First-principles data

crystal; space group; method; result; measured
Sr2AgAu4Ga3; P-4m2; r2SCAN; "EFG V_zz (Sr) 1.25 ×10²¹ V/m²; (V_xx − V_yy)/V_zz at the Sr site 0.83; Sr quadrupolar coupling constant C_Q (absolute value) 9.22 MHz; position of the highest-frequency peak in the strontium NQR spectrum 1.45 MHz; EFG V_zz (Ag) 3.36 ×10²¹ V/m²; (V_xx − V_yy)/V_zz at the Ag site 0.00"; -
monoclinic Cu3Zn7; C2/m, No. 12; r2SCAN; "hyperbolic window width 0.00 eV; mean ε2 over 800–2500 nm (interband only, no Drude term) 9.9"; -
monoclinic NbS2Cl2; C2/m, No. 12; vdW-DF3-opt2; mean atomic volume 21.3 A^3/atom; volume 21.75 Å³/atom (diffraction)
CdTe(100) with a hexagonal BN(0001) overlayer, coincidence cell 2; -; r2SCAN+rVV10; "ideal work of separation 0.271 J m⁻²; shortest film–substrate distance 3.42 Å; interfacial dipole shift -0.419 eV"; -